Reported measurements

Q: What unit cell volume has been measured for NiB (Cmcm, Z = 4, diffraction)?
A: 64.16 Å³.

Q: What unit cell volume has been measured for B2Pd5 (C2/c, Z = 4, diffraction)?
A: 343.3 Å³.

Task: give the experimental result for La3Te4 (cubic Th3P4 type, I-43d, Z = 4, 300 K, powder XRD Rietveld).
Answer: unit cell volume 892 Å³

Task: give the experimental result for HfCo2 (MgCu2 type, Fd-3m, 24 atoms per cell).
Answer: unit cell volume 329.7 Å³

Q: What unit cell volume has been measured for Ba3V2O8 (R-3m, hexagonal axes, Z = 3, diffraction)?
A: 616 Å³.

Q: What unit cell volume has been measured for Mg2TiO4 (P4322, Z = 4, powder XRD)?
A: 300.7 Å³.

Task: give the experimental result for UBe13 (Fm-3c, 112 atoms per cell).
Answer: unit cell volume 1078 Å³

Task: give the experimental result for CoGe1.5S1.5 (alloy, rhombohedral, R-3, hexagonal axes, Z = 24, polycrystal, 298 K).
Answer: unit cell volume 1548 Å³